DFT results

compound	space group	case	functional	average volume per atom [Å3/atom]	measured
Sr2Pt3Zn4Sn	P-4m2	-	r2SCAN meta-GGA	20.3	-
orthorhombic mercury(II) oxide	-	-	HSE06+D3	17.2	volume = 16.07 Å³/atom (diffraction)
ordered Sn0.5Ge3.5C	I-4m2	-	DFT (PBEsol)	19.0	-
LiO8	C2	(001) plane strained biaxially by -2.4%	r2SCAN meta-GGA	9.7	-
zincblende zinc telluride	-	(001) plane strained biaxially by -0.5%	r2SCAN meta-GGA	28.4	unstrained ZnTe (F-43m): volume = 28.22 Å³/atom (diffraction)
Mn3IrCu8Te2	R-3m	-	r2SCAN meta-GGA	18.6	-
ordered K2S0.5Se0.5	R-3m	-	DFT (PBEsol)	34.8	-
SrRhO6I	P312	-	DFT (PBEsol)	14.0	-
RaScAtO6	P312	-	r2SCAN meta-GGA	17.3	-
Na2AgAs	Cmcm	-	r2SCAN meta-GGA	22.7	Na2AgAs (C2221): volume = 22.60 Å³/atom (diffraction)
InSi2HS	P3m1	-	DFT-LDA	20.0	-
AgInSnS4	Imma	-	r2SCAN meta-GGA	22.6	-
Li2P2Se6	C2/m	-	r2SCAN+rVV10	24.6	-
Cs3NbF6	P-1	-	r2SCAN meta-GGA	22.4	-
BaNiUSe3	Cmcm	-	r2SCAN+rVV10	25.1	-
K2TaNbO6	Imm2	-	HSE06 hybrid DFT	12.8	-
HfMnCu4	F-43m	-	r2SCAN meta-GGA	13.6	-
orthorhombic CaTiO3	Pnma	-	r2SCAN meta-GGA	11.2	volume = 11.17 Å³/atom (diffraction)
Na2Mg3(SO4)3(OH)2·4H2O	Cmc21	-	r2SCAN meta-GGA	10.1	-
Cu3Au-type Pt3Sn	-	-	r2SCAN+rVV10	16.1	volume = 16.00 Å³/atom (diffraction)
EuSb2F12	C2	-	r2SCAN+rVV10	14.8	-
Rh2In3Sn	Fmm2	-	HSE06 hybrid DFT	19.7	-
RbCa2TaO5	Immm	-	r2SCAN meta-GGA	14.6	-
BeCl2·4H2O	P21/c	-	r2SCAN+rVV10	10.7	-